Computed values

At the Boltzmann equation in r2SCAN level, zircon-type tantalum borate (temperature: 300, grain: 20) shows a r2SCAN BTE lattice thermal conductivity at 300 K, averaged over x, y and z of 46.10 W/(m·K) and a lattice contribution to the thermal conductivity κ_lat (300 K, 20 nm grains, r2SCAN) of 9.1 W/(m·K).
According to DFT-PBEsol, NiCuAl2 (P4/mmm) has a ρ_0λ averaged over transport directions of 10.71 10⁻¹⁶ Ω m², a bulk resistivity × MFP, basal plane of 10.03 10⁻¹⁶ Ω m², a ρ_0λ along c of 12.40 10⁻¹⁶ Ω m², a Poisson's ratio (Voigt–Reuss–Hill average) of 0.303, an aggregate compressional wave velocity V_P of 6.406 km/s and a transverse wave speed c_T in a polycrystalline solid of 3.406 km/s.
When Fe (Im-3m) is measured, the ordered moment is 2.2 μB (for Fe, neutron scattering) and the saturation magnetisation is 2.15 T (α, 298 K). At the DFT (r2SCAN) level, bcc iron shows a largest local moment of 2.81 μB, a J_s of 2.62 T, an absolute spin polarisation at the Fermi level of 66 % and a FM stabilisation energy against the most favourable competing order of 141 meV per magnetic atom.
According to hybrid DFT (HSE06), mercury titanate (HgTiO3) (R-3) has a calculated E_g (direct) of 3.05 eV and a calculated E_gap with SO coupling of 2.96 eV.
As measured, Al2GaN3 (alloy, P63mc) has a band gap of 4.87 eV (film, optical transmittance and reflectance). According to DFT-PBE, Al2GaN3 (I4/mmm) has a calculated direct band gap of 3.447 eV.
According to PET-OMAD-S (machine-learned potential), CaPbH4 (Pmn21) has an average volume per atom of 12.4 A^3/atom.
According to r2SCAN+rVV10, NiCs2O3 (C2/m) has a FM stabilisation energy against the most favourable competing order of -3 meV per magnetic atom.
According to DFT-PBEsol, Zn5Ca (P6/mmm) (on the lattice of CaCu5) has a ρ_0λ along c of 10.32 10⁻¹⁶ Ω m².
When unstrained Os (P63/mmc) is measured, the resistivity is 8.1 μΩ cm (polycrystal, 273 K, handbook value) and the electron–phonon coupling constant is 0.39 (by McMillan's formula). When unstrained Os (hexagonal close packed, P63/mmc) is measured, the resistivity is 9.5 μΩ cm (293 K). At the DFT-PBEsol level, hexagonal close-packed osmium (+1.6% biaxial strain in the (0001) plane) shows an e-ph resistivity at 300 K (I ∥ ab) of 9.601 micro-ohm cm, a ρ_c (phonon-limited, 300 K) of 5.654 micro-ohm cm, an electron-phonon coupling strength λ of 0.440 and an electron mean free path (EMFP) at 300 K of 7.911 nm.
At the DFT-PBE level, Sn2Sb4Te2Se3 (R-3m) shows an average volume per atom of 30.5 A^3/atom.
According to r2SCAN+rVV10, YBC3 (Pmm2) (no spin) has an average volume per atom of 9.8 A^3/atom.
At the DFT-PBE level, InTi2C MAX phase (+1% biaxial strain in the (0001) plane) shows a density of electronic states g(E) within roughly 0.2 eV on either side of the Fermi level of 0.307 states/eV per atom.